K2Mn(SO4)2·2H2O (P-1)
functional: r²SCAN+U
spin moment of Mn: 4.29 μB

BaMn2Sb2 (I4/mmm)
functional: MS2
spin moment of Mn: 3.98 μB
observed: ordered moment = 3.83 μB (tetragonal ThCr2Si2-type, single crystal, for Mn, 6 K, single-crystal neutron diffraction)